[r2SCAN, harmonic] SrAg in Cmcm, no. 63: ratio of the frequencies just above and just below the lowest phonon gap in r2SCAN (1 for a gapless spectrum) = 1, zero-point energy (r2SCAN) = 15.4 meV per atom, vibrational contribution to the entropy at 298 K using the r²SCAN functional = 98.6 J/(mol K)
[r²SCAN] Fe7Ni5P4 in P1, no. 1: energy above the convex hull = 12 meV per atom, cohesive energy Ec = 4.68 eV per atom, density of states at the Fermi energy = 0.53 per eV per atom, unenhanced Sommerfeld coefficient γ = 19.8 mJ/(mol K²), ρ = 7.55 g/cm3
[r²SCAN] Sc6NiGe2 in P-62m, no. 189: energy above the convex hull = 43 meV per atom, cohesive energy Ec = 4.68 eV per atom, density of states at the Fermi energy = 0.66 per eV per atom, unenhanced Sommerfeld coefficient γ = 14.04 mJ/(mol K²), ρ = 4.35 g/cm3
[PBEsol+DMFT at 600 K] Cu6MgO8 in Fm-3m: share of the density of states projected onto magnetic ions at the poorer gap edge in dynamical mean-field theory (0 if there is no gap or a wide band sets it) = 0.00 %, electronic heat capacity coefficient by DMFT = 43.2 mJ/(mol K²)
[PET-OMAD-S (machine-learned potential)] magnesium metagermanate ilmenite (MgGeO3): isotropically averaged linear thermal expansion coefficient (TEC) at 300 K = 7.326 ppm/K, linear thermal expansion coefficient perpendicular to the c axis at 300 K = 7.509 ppm/K, c-axis coefficient of thermal expansion (CTE) at 300 K = 6.960 ppm/K, Grüneisen coefficient at a temperature of 300 K = 1.231, constant-pressure heat capacity (Cp) at 300 K = 90.75 J/(mol K), third-law entropy at 298.15 K = 72.25 J/(mol K) [experiment: linear thermal expansion coefficient 7.77 10⁻⁶/K (333 K, X-ray powder diffraction), linear thermal expansion coefficient 6.84 10⁻⁶/K (in the basal plane, 315 K, X-ray powder diffraction); MgGeO3 (phase not stated): standard entropy 70.5 J/(mol K) (298 K)]
[r²SCAN] Pd3BiAs in Immm, no. 71: energy above the convex hull = 50 meV per atom, cohesive energy Ec = 3.78 eV per atom, density of states at the Fermi energy = 0.48 per eV per atom, unenhanced Sommerfeld coefficient γ = 5.60 mJ/(mol K²), ρ = 10.71 g/cm3, formation energy per atom including spin-orbit coupling = -0.269 eV per atom
[r²SCAN] monoclinic Ta6S: phonon entropy Sph(50 K) = 25.9 J/(mol K), phonon entropy Sph(100 K) = 86.8 J/(mol K), phonon entropy Sph(200 K) = 182.0 J/(mol K), phonon entropy Sph(298 K) = 245.7 J/(mol K), phonon entropy Sph(600 K) = 364.0 J/(mol K), phonon entropy Sph(1000 K) = 452.2 J/(mol K)
[r2SCAN, quasi-harmonic to first order, at constant pressure, with the electrons' part, if any] Dy5Mg24 in I-43m, no. 217: heat capacity at constant pressure at 300 K (r2SCAN) = 710 J/(mol K)
[r2SCAN+rVV10] amorphous Sb16S84 (remark: a learned potential made the glass): phonon entropy at 300 K = 4.13 k_B per atom, phonon zero-point energy = 38.9 meV per atom
[PBEsol+DMFT] BaVNiP2 in I-4m2, +2% biaxial strain in the (001) plane: electronic specific heat coefficient Cel/T = 25.570 mJ/(mol K²)
[r²SCAN] LiBa3IrO6 in C2/c, no. 15: isochoric molar heat capacity at 50 K = 55 J/(mol K), isochoric molar heat capacity at 100 K = 122 J/(mol K), isochoric molar heat capacity at 200 K = 198 J/(mol K), isochoric molar heat capacity at 298 K = 232 J/(mol K), isochoric molar heat capacity at 600 K = 262 J/(mol K), isochoric molar heat capacity at 1000 K = 270 J/(mol K)
[r²SCAN] Y6MgPd2 in Immm, no. 71: energy above the convex hull = 12 meV per atom, cohesive energy Ec = 4.29 eV per atom, density of states at the Fermi energy = 0.93 per eV per atom, unenhanced Sommerfeld coefficient γ = 19.71 mJ/(mol K²), ρ = 5.21 g/cm3
[PBEsol+DMFT] Na2NiZnO4 in P2/m, no. 10: electronic specific heat coefficient Cel/T = 12.448 mJ/(mol K²)
[r²SCAN] PuRu2SiC in Cmcm: energy above the convex hull = 0.0 meV per atom, cohesive energy Ec = 6.17 eV per atom, density of states at the Fermi energy = 0.80 per eV per atom, unenhanced Sommerfeld coefficient γ = 9.45 mJ/(mol K²), ρ = 10.64 g/cm3, formation energy per atom including spin-orbit coupling = -0.552 eV per atom
[r²SCAN] ScIrSi2 in Pnma, no. 62: energy above the convex hull = 6 meV per atom, cohesive energy Ec = 6.06 eV per atom, density of states at the Fermi energy = 0.15 per eV per atom, unenhanced Sommerfeld coefficient γ = 1.36 mJ/(mol K²), ρ = 8.00 g/cm3, formation energy per atom including spin-orbit coupling = -0.929 eV per atom
[harmonic phonons (r2SCAN, with PBEsol+U's Born charges)] vanadium(II) sulfide (VS) in P6_3/mmc, no. 194: r2SCAN most negative phonon frequency (0 if no imaginary modes) = 0 cm^-1, max. phonon freq. (r2SCAN) = 372 cm^-1, average phonon frequency (r2SCAN) = 243 cm^-1, ratio of the frequencies just above and just below the lowest phonon gap in r2SCAN (1 for a gapless spectrum) = 1.13, zero-point energy (r2SCAN) = 45.2 meV per atom, vibrational contribution to the entropy at 298 K using the r²SCAN functional = 48.4 J/(mol K) [experiment: standard entropy 60.7 J/(mol K) (B8, 298 K)]
[r2SCAN+rVV10] SrHfBi2 in R-3m: energy above the convex hull = 0.0 meV per atom, cohesive energy Ec = 4.10 eV per atom, density of states at the Fermi energy = 0.18 per eV per atom, unenhanced Sommerfeld coefficient γ = 1.68 mJ/(mol K²), ρ = 9.04 g/cm3, formation energy per atom including spin-orbit coupling = -0.657 eV per atom
[r²SCAN] Cu7Zn3 in C2/m, no. 12: energy above the convex hull = 2 meV per atom, cohesive energy Ec = 3.25 eV per atom, density of states at the Fermi energy = 0.28 per eV per atom, unenhanced Sommerfeld coefficient γ = 6.5 mJ/(mol K²), ρ = 8.85 g/cm3
[r²SCAN] BaHg2O2Cl2 in P4/mbm, no. 127: phonon entropy Sph(50 K) = 48.3 J/(mol K), phonon entropy Sph(100 K) = 113.4 J/(mol K), phonon entropy Sph(200 K) = 203.0 J/(mol K), phonon entropy Sph(298 K) = 263.2 J/(mol K), phonon entropy Sph(600 K) = 378.7 J/(mol K), phonon entropy Sph(1000 K) = 466.2 J/(mol K)
[PET-OMAD-S (machine-learned potential)] cotunnite-type plumbous bromide (PbBr2), 4 GPa: lowest zone-center optical phonon frequency (negative if imaginary) = 25.80 cm^-1, isotropically averaged linear thermal expansion coefficient (TEC) at 300 K = 17.83 ppm/K, Grüneisen coefficient at a temperature of 300 K = 1.672, constant-pressure heat capacity (Cp) at 300 K = 75.42 J/(mol K), third-law entropy at 298.15 K = 146.16 J/(mol K) [experiment: PbBr2 (Pnma) at ambient pressure: heat capacity 79.6 J/(mol K) (298 K), standard entropy 161.5 J/(mol K) (298.15 K, evaluated compilation)]
[r²SCAN] Y3CoAl3Si2 in P-62m, no. 189: energy above the convex hull = 0.0 meV per atom, cohesive energy Ec = 4.86 eV per atom, density of states at the Fermi energy = 0.26 per eV per atom, unenhanced Sommerfeld coefficient γ = 5.58 mJ/(mol K²), ρ = 4.55 g/cm3
[r²SCAN] Sc4SnC2Bi in P-6m2, no. 187: energy above the convex hull = 0.0 meV per atom, cohesive energy Ec = 5.39 eV per atom, density of states at the Fermi energy = 0.44 per eV per atom, unenhanced Sommerfeld coefficient γ = 8.24 mJ/(mol K²), ρ = 5.95 g/cm3, formation energy per atom including spin-orbit coupling = -0.776 eV per atom
[r2SCAN+rVV10] La6SbTe5 in C2/m, no. 12: energy above the convex hull = 0.0 meV per atom, cohesive energy Ec = 5.20 eV per atom, density of states at the Fermi energy = 0.61 per eV per atom, unenhanced Sommerfeld coefficient γ = 17.2 mJ/(mol K²), ρ = 6.50 g/cm3, formation energy per atom including spin-orbit coupling = -1.803 eV per atom
[r2SCAN+U+rVV10] KCr2F12 in P-1: energy above the convex hull = 12 meV per atom, density of states at the Fermi energy = 0.49 per eV per atom, unenhanced Sommerfeld coefficient γ = 17.4 mJ/(mol K²), ρ = 3.25 g/cm3
[PBEsol+DMFT] RuIr8 in I4/mmm: electronic specific heat coefficient Cel/T = 18.801 mJ/(mol K²)
[r²SCAN] SrMg2InGa in I4mm, no. 107: energy above the convex hull = 4 meV per atom, cohesive energy Ec = 2.47 eV per atom, density of states at the Fermi energy = 0.46 per eV per atom, unenhanced Sommerfeld coefficient γ = 5.40 mJ/(mol K²), ρ = 4.09 g/cm3
[PBEsol+DMFT] ZrWCrC in P-6m2, no. 187: electronic specific heat coefficient Cel/T = 12.056 mJ/(mol K²)
[r²SCAN] Ti2PtAuAl2 in P-6m2, no. 187: energy above the convex hull = 0.0 meV per atom, cohesive energy Ec = 5.05 eV per atom, density of states at the Fermi energy = 0.43 per eV per atom, unenhanced Sommerfeld coefficient γ = 6.06 mJ/(mol K²), ρ = 9.44 g/cm3, formation energy per atom including spin-orbit coupling = -0.788 eV per atom
[r²SCAN] Sr2GeO4 in Pna21: isochoric molar heat capacity at 50 K = 31.5 J/(mol K), isochoric molar heat capacity at 100 K = 74.2 J/(mol K), isochoric molar heat capacity at 200 K = 118.3 J/(mol K), isochoric molar heat capacity at 298 K = 140.0 J/(mol K), isochoric molar heat capacity at 600 K = 163.1 J/(mol K), isochoric molar heat capacity at 1000 K = 170.1 J/(mol K)
[a learned potential, harmonic, on a structure that the potential relaxed and DFT didn't] Sr6Mg2Cd12SnAs14 in P-3, no. 147, element: Sn: MLIP ratio of the top to the bottom of the first phonon gap (1 if gapless) = 1.23, EZP (ML potential) = 23.7 meV per atom, S_vib (298 K, MLIP) = 1410 J/(mol K), tin phonon band centre from a machine-learned interatomic potential = 58 cm^-1, MLIP-predicted per-axis RMS thermal displacement of Sn atoms at 298 K = 0.172 angstrom
[r²SCAN] TiCoRuGa in F-43m: energy above the convex hull = 0.0 meV per atom, cohesive energy Ec = 5.24 eV per atom, density of states at the Fermi energy = 0.06 per eV per atom, unenhanced Sommerfeld coefficient γ = 0.60 mJ/(mol K²), ρ = 8.88 g/cm3
[PBEsol+DMFT] TiVO4 in Imm2, (010) surface, 3.8 Å film: electronic specific heat coefficient Cel/T = 20.688 mJ/(mol K²)